By experiment, one obtains for CeCu2Si2 (I4/mmm, Z = 2, X-ray powder diffraction) a conventional cell volume of 166.6 Å³.

By experiment, one obtains for ZrV2O7 (Pa-3, Z = 4) a conventional cell volume of 672.2 Å³.